Computed values

Compound & Symmetry & Case & Method & Remark & Result & lab value \\
\hline
triclinic HZO (101) [baddeleyite (-101)]/monoclinic germanium disulfide (001) & - & - & r2SCAN+rVV10 with HSE06 band edges & - & valence band offset E_v(HfZrO4) − E_v(GeS2) -0.45 eV; conduction band offset E_c(HfZrO4) − E_c(GeS2) 1.45 eV & - \\
LaZn2Sb2 & P-3m1 & - & r2SCAN+rVV10 & - & Sb 5s PDOS per atom integrated over occupied states 1.7; barycentre of the filled part of the Sb 5s band referenced to the Fermi energy -10.10 eV; Sb 5p PDOS per atom integrated over occupied states 4.2; barycentre of the filled part of the Sb 5p band referenced to the Fermi energy -3.30 eV & - \\
alpha-boron & R-3m & point defect V(B), 18h site at (0.14, 0.86, 0.14) & HSE06 & - & acceptor level (0/-) above E_v 0.50 eV; acceptor level (0/-) below E_c 1.61 eV; double acceptor level (-/2-) above E_v 1.61 eV; double acceptor level (-/2-) below E_c 0.49 eV & - \\
cubic yttria & Ia-3 & H(i)-Zr(Y) complex & r2SCAN & - & transition level (2+/0) above E_v 2.39 eV; acceptor level (0/-) above E_v 4.47 eV; double acceptor level (-/2-) above E_v 4.80 eV & - \\
AmS2I2 & P-1 & - & r2SCAN+rVV10 & - & magnetization M 0.0 Bohr magnetons per atom & - \\
BaScBi2 & C2/m & - & r2SCAN+rVV10 & - & L* 71; redness (a*) -2; CIELAB b* 5; CIELAB chroma C* 5 & - \\
NaLaCr2O8 & I-4m2 & - & r2SCAN & - & average Bader volume per Na atom 8.5 Å^3; average Bader volume per La atom 18.0 Å^3; average Bader volume per Cr atom 7.1 Å^3; average Bader volume per O atom 16.7 Å^3 & - \\
Ca2Ru2SnSi & P4mm & - & r2SCAN & - & shear modulus G 39.8 GPa; elastic modulus 98.7 GPa; transverse contraction ratio 0.24; density ρ 5.40 g cm⁻³; incompressibility K 58.9 GPa; universal elastic anisotropy index 1.1 & - \\
Ba3CaMg4 & P4/mmm & - & r2SCAN & - & unscreened free-carrier plasma energy ħω_p 3.57 eV; unscreened plasma energy (minimum over polarisation directions) 3.17 eV; position of the lowest plasmon resonance 8.48 eV; plasmonic quality factor −ε_1/ε_2 at 633 nm 0.26; solar absorptivity of the opaque material 39 %; luminous transmittance T_lum for a 10 nm thin film 36 % & - \\
PrGaO3 & Pnma & - & HSE06 & - & optical permittivity ε_opt 4.30; refractive index (RI) 2.07; refractive index anisotropy (Δn) 0.035; reflectivity below the band gap 0.122; electronic polarizability 7.31 Å³ per formula unit & - \\
FrFeCr2O8 & P-3 & - & r2SCAN+U & - & E(VB) − E(VB−1) in the spin channel of the valence-band maximum 0.00 eV & - \\
Ag2CdGeSe3Te & Cm & +1.6% biaxial strain in the (010) plane & PBEsol & - & lowest q = 0 optical phonon frequency ν_opt (minus sign if imaginary) 29.51 cm-1 & - \\
hexagonal cadmium sulfide (10-10) contacted by cubic iron (111) & - & - & r2SCAN+rVV10 with HSE06 band edges & this method failed a lab check: a barrier's change between two metals on one substrate & n-SBH 0.29 eV; p-SBH 1.90 eV & - \\
SrAu5Al2 & Immm & - & r2SCAN & - & atomic volume 20 Å3/atom & - \\
Y(CN2)F & P2_1/m & point defect V(F) & r2SCAN with HSE06 band edges & - & number of singly occupied orbitals in the +1 charge state 0.00; number of singly occupied orbitals in the 0 charge state 1; number of singly occupied orbitals in the -1 charge state 0.00 & - \\
LiBeAs & P4/nmm & - & ensemble Monte Carlo (on r2SCAN's valleys corrected by HSE06) & - & relative decrease in electron velocity between the peak-velocity field and twice that field 20 %; electron peak velocity v_peak 1.50 10⁷ cm/s; field strength at which the electron drift velocity rises to 90% of its maximum 69 kV/cm; longitudinal electron mobility (∥ E, Monte Carlo) 340 cm² V⁻¹ s⁻¹; average electron energy at 100 kV/cm 0.151 eV; electron ⟨v⟩ over the first 50 nm travelled at F = 100 kV/cm 1.57 10⁷ cm/s & - \\
DyPd2Si2 & I4/mmm & - & r2SCAN & - & ħω_p 5.6 eV; r.m.s. band velocity at the Fermi level 0.70 ×10⁶ m/s; total DOS at the Fermi level (both spins) 0.41 per eV per atom; electron–phonon coupling constant λ 0.39; transport EPC parameter 0.41; λ_tr-weighted median phonon energy 13 meV & - \\
CaVSi4O11 & Pna21 & - & r2SCAN+U and HSE06 & - & elastic stiffness C44 16.6 GPa; elastic stiffness C55 36.6 GPa; elastic stiffness C66 30.3 GPa & - \\
La3PdPt2Pb3 & P-62m & - & r2SCAN & - & reflectivity at 450 nm 44 %; reflectivity at 550 nm 50 %; reflectivity at 633 nm 56 %; reflectivity at 650 nm 56 % & - \\
Ti5NbC5 & C2/m & - & r2SCAN & - & D(E_F) 0.34 per eV per atom & - \\
Ta3Ir5 & Amm2 & at 6 gigapascals & r2SCAN & - & atomic volume 15 Å3/atom & - \\
Sc3Zn & Immm & - & r2SCAN & - & ρλ along the worst axis 29.5 ×10⁻¹⁶ Ω m² & - \\
Ba2ZnGa & R3m & - & r2SCAN+rVV10 & - & number of interstitial electrons per formula unit 0.18 & - \\
C8H4Br3N & P2_1/c & - & r2SCAN+rVV10 & - & atomic volume 14 Å3/atom & - \\
HoHfN2 & P4/mmm & - & r2SCAN & - & density ρ 12.10 g cm⁻³; energy relative to the most stable decomposition products 91 meV/atom; density of states at the Fermi level 0.19 per eV per atom & - \\
NiCr2O4 & I41/amd & - & r2SCAN+U & - & incompressibility 192 GPa & bulk modulus = 183 GPa (powder, 300 K, synchrotron XRD in helium-loaded diamond-anvil cell) \\
SrCrIrO6 & P312 & - & HSE06 & - & computed electronic band gap 1.7 eV & - \\
LaGa2Al & Amm2 & - & r2SCAN & - & incompressibility 68 GPa & - \\
Sr2CaSnO & P4/mmm & - & r2SCAN+rVV10 & - & unsigned quadrupole coupling constant (QCC) of O 1.05 MHz; highest pure quadrupole resonance frequency of oxygen 0.316 MHz & - \\
Ca2VO3(AsO4) & Cm & hole transport & HSE06 + SOC & - & maximum S²σ/τ at 300 K 9.7 ×10¹⁰ W/(m K² s); maximum S²σ/τ at 600 K 16 ×10¹⁰ W/(m K² s); maximum S²σ/τ at 900 K 17 ×10¹⁰ W/(m K² s) & - \\
Sr6Se5 & C2/m & - & r2SCAN+rVV10 & - & elastic stiffness C46 6.9 GPa & - \\
apatite-type Ba2La3Si3O12F & - & - & HSE06 & - & computed smallest valence-to-conduction band separation at the same k-point 6.68 eV; computed band gap in the presence of spin-orbit coupling 6.67 eV & - \\